First-principles data

CaBe2As2 (P-3m1, trigonal) was studied in PET-OMAD-S (machine-learned potential) (remark: without LO-TO splitting), where its highest zone-center phonon equals 465 cm⁻¹. LaCoSiH (P4/nmm, tetragonal) was studied in r²SCAN, where its volume equals 15.8 Å³ per atom. KI (potassium iodide) (Fm-3m, cubic) was studied in GGA-PBE, where its volume equals 46.3 Å³ per atom. As measured, it has a volume of 43.78 Å³/atom (diffraction). Within r²SCAN+U, CsScMo2O8 (cesium scandium molybdate) (P-3m1, trigonal) is found to have a magnetic moment of 0.00 μB per atom. NaFeO2 (sodium ferrite) (I-42d, tetragonal) was studied in r²SCAN+U+rVV10, where its lead of parallel spins over the best other order equals -280 meV per magnetic atom. YNi2P2 (I4/mmm, tetragonal) was studied in r²SCAN, where its formation energy equals -1.10 eV per atom. CSi3 (R3m, rhombohedral) was studied in GGA-PBEsol, where its density of states within about 0.2 eV of the Fermi level equals 0.232 states/eV per atom and its mean Fermi velocity equals 8.245 10⁵ m/s. Within GGA-PBEsol, GaP (gallium(III) phosphide) (at 0.5 GPa) is found to have an electron effective mass of 0.30 electron masses. As measured, GaP (zincblende, F-43m) at ambient pressure has an electron mass of 0.35 m_e.